r²SCANh predicts that monoclinic Au2ZnSiS3Se (Cm, #8) has a calculated smallest direct gap of 2.224 eV and a median energy of the optical transitions of 5.892 eV.

r²SCAN+rVV10 gives R-3c Ga2O3(0001) on Pnnm RuP2(010) a work of separation of 0.54 J/m², a shortest distance across of 1.64 Å and an interface dipole of -1.61 eV.

MACE-MPA-0 (machine-learned potential) gives VPd (Pmma) a lowest optical phonon at the zone centre (negative if imaginary) of 66.66 cm⁻¹.

OFR2 gives B2 AuZn (Pm-3m) a volume of 15.4 Å³ per atom. When it is measured, the volume is 16.23 Å³/atom (diffraction).